Simulation summary

GGA-PBEsol gives FPdS2 in C2221 a min. optical phonon freq. at Γ (imag. as negative) of 105.9 cm⁻¹.

r2SCAN+U predicts that AgF4Fe in Pmna has a Neel temperature of 112 K, a T_MF of 277 K, a paramagnetic Curie temperature θ_p of -289 K, a magnon band width of 28 meV and a maximum magnon propagation speed of 12 km s⁻¹.

PBEsol+U gives Sr2NiMoO6 in I4/m a strongest infrared line wavenumber of 602 cm⁻¹, an intensity of the strongest infrared line of 3517 km/mol, a total infrared intensity of 11390 km/mol and a highest polar longitudinal optical phonon frequency of 752 cm⁻¹.

r²SCAN predicts that Lu2O7Si2(1 1 0) surface in C2/m has a surface IP of 6.84 eV.

r²SCAN gives the 121Sb Mössbauer spectrum of Sr3Pd6Sb5 in Pmmn a site-averaged isomer shift δ_IS (rel. to InSb) of 0.79 mm/s.

r²SCAN gives Rh2ZnSn in Fm-3m a plasma frequency of 5.10 eV, a √⟨v_F²⟩ of 5.28 ×10⁵ m/s and a ρ_0λ product of 13.7 ×10⁻¹⁶ Ω m².

r2SCAN+D3(BJ) predicts that CdK2S4Sn(0 0 1) surface in I-42m (16.8 Å thin film) has a calculated minimum direct band gap of 0.543 eV.

r2SCAN+U predicts that Sr3TiMo2O9 in C2 has a ΔE_hull of 9 meV/atom and a mass density of 5.67 g/cm3.

r²SCAN gives MnCr2HfS6 in R3 a magnitude of e²qQ/h at the Hf site of 133 MHz and a highest zero-field quadrupole resonance frequency of the Hf nuclei of 28.4 MHz.

r²SCAN predicts that zinc-blende MnSe(1 1 0) surface in F-43m (MnSe-terminated, with MnSe beneath, from the bulk band edges) has a surface IP of 6.09 eV.

r²SCAN predicts that BLaO5Si in P31 (at a temperature of 600 K) has a κ_ph ∥ a of 1.8 W m-1 K-1, a κ_L along b of 1.8 W m-1 K-1 and a c-axis lattice thermal conductivity of 3.5 W m-1 K-1.

r2SCAN+rVV10 gives a W(110) coating on bixbyite-structured Y2O3(110) (remark: this method failed a lab check: a work of adhesion's change between two substrates) an ideal work of separation of 1.56 J/m2, a work of adhesion (limited to the metal's work of cohesion) of 1.56 J/m2 and a wetting angle θ of 127 deg.

As measured, bulk Ag2CdGeS4 (Pna21) has a band gap of 2.32 eV (UV/vis/NIR diffuse reflectance). HSE12 predicts that Ag2CdGeS4(1 0 0) surface in I-42m (5.6 Å thin film) has a calculated energy band gap of 2.54 eV.

r²SCAN gives Ge2HfO8Zr in I-4m2 a Miller δ of 0.001 pm/V.

GGA-PBEsol gives the (10-10) surface of BaCa3Pd in P63/mmc (7.0 Å film) a vacuum work function of 2.66 eV.

PET-OMAD-S (machine-learned potential) predicts that Cu2LaZn2 in I4/mmm ((110)-plane biaxial strain: +3%, cell clamped out of plane) has a min. optical phonon freq. at Γ (imag. as negative) of 81.80 cm⁻¹.

DFT-LDA gives Cs3Li3P2 in R-3m (using the Cs3Li3As2 cell parameters) (remark: without LO-TO splitting) a highest optical phonon frequency at Γ of 512 cm⁻¹.

r2SCAN+rVV10+SOC gives Nb3Ta in P4/nmm (using the TaW3 cell parameters) a density of electronic states g(E) within roughly 0.2 eV on either side of the Fermi level of 1.289 states/eV per atom.

r2SCAN with HSE06 band edges predicts that oxygen-site boron (B_O) in cubic O3Y2 (remark: further charges may be stable) has an emission linewidth at 300 K for hole capture by the +2 charge state of 0.61 eV.

r²SCAN predicts that Al5NbTi6 in Cmmm has a niobium electric field gradient (V_zz) of -0.21 ×10²¹ V/m², an asymmetry parameter of the electric field gradient at Nb of 0.62, a magnitude of e²qQ/h at the Nb site of 1.64 MHz and a highest zero-field quadrupole resonance frequency of the Nb nuclei of 0.264 MHz.

GGA-PBEsol gives Br2Cl4Rb2Zr in I4/mmm an E_f of -1.95 eV atom⁻¹.

rVV10 gives an isolated sheet of S4Se2TiZr2 in Cm (layer number N = 1) an E_f of -1.38 eV atom⁻¹.

r2SCAN with HSE06 band edges predicts that a silicon vacancy (V_Si) in Ba3Ca2N6Si2 in C2/c has an ε(2-/4-) − E_v of 2.14 eV and an E_c − ε(2-/4-) of 0.49 eV.

r2SCAN shifted to the HSE06 gap predicts that As2Cs3KO5 in Cm has a zero-frequency electronic refractive index of 1.75, an electronic dielectric constant of 3.06, a real part of the complex refractive index at 589 nm of 1.79, an optical birefringence (λ → ∞) of 0.096, a refractive-index anisotropy at 589 nm of 0.122 and a V-number of 22.

r²SCAN gives GaLaPd in Pnma a plasma frequency of 2.7 eV, a root mean square electron velocity on the Fermi surface of 0.36 ×10⁶ m/s, a N_↑(E_F) + N_↓(E_F) of 0.49 per eV per atom, a λ of 0.59, a λ_tr of 0.55 and a phonon energy ħω where cumulative λ_tr(ω) reaches λ_tr/2 of 8.8 meV.

r2SCAN+rVV10 gives AgBr6RbZr in P-31c a rubidium electric field gradient (V_zz) of -0.47 ×10²¹ V/m², an asymmetry parameter of the electric field gradient at Rb of 0.00, a magnitude of e²qQ/h at the Rb site of 1.52 MHz, a highest zero-field quadrupole resonance frequency of the Rb nuclei of 0.758 MHz, a silver electric field gradient (V_zz) of 0.59 ×10²¹ V/m² and an asymmetry parameter of the electric field gradient at Ag of 0.00.

Experiment gives CdP2 (phase not stated) a band gap of 2.02 eV. HSE gives α-CdP2 a calculated energy band gap of 2.11 eV.

r²SCAN gives CaGa3Sc2 in P4/mmm a reflectance at 450 nm of 55 %, a reflectance at 550 nm of 57 %, a reflectance at 633 nm of 55 % and a reflectance at 650 nm of 54 %.

HSE06 with spin–orbit coupling gives holes in Bi4CaMg5 in P-3m1 a Seebeck coefficient at 600 K and a carrier concentration of 1e+18 cm⁻³ of -72 μV/K, a Seebeck coefficient at 600 K and a carrier concentration of 1e+19 cm⁻³ of -55 μV/K and a Seebeck coefficient at 600 K and a carrier concentration of 1e+20 cm⁻³ of 69 μV/K.

r²SCAN predicts that ZrSi/Si(001), with interfacial Ir has an interface energy per unit area of 1.20 J/m2.

r2SCAN+rVV10 gives P63/mmc Nb4AlC3(0001) on Im-3m Mo(110) an ideal work of separation of 4.99 J/m2, a d_min (film–substrate) of 2.65 angstrom and a contact potential V_c of -0.08 eV.

r²SCAN gives CrMn3Sc2 in C2 (remark: metallic, and in good metals electrons carry most of the heat) a Pugh's ratio B/G of 1.33, a longitudinal speed of sound of 5.13 km s⁻¹, a transverse speed of sound of 3.14 km s⁻¹, an average sound velocity of 3.47 km s⁻¹, a Θ_D of 397 K and a glass limit of κ_lat of 0.94 W m-1 K-1.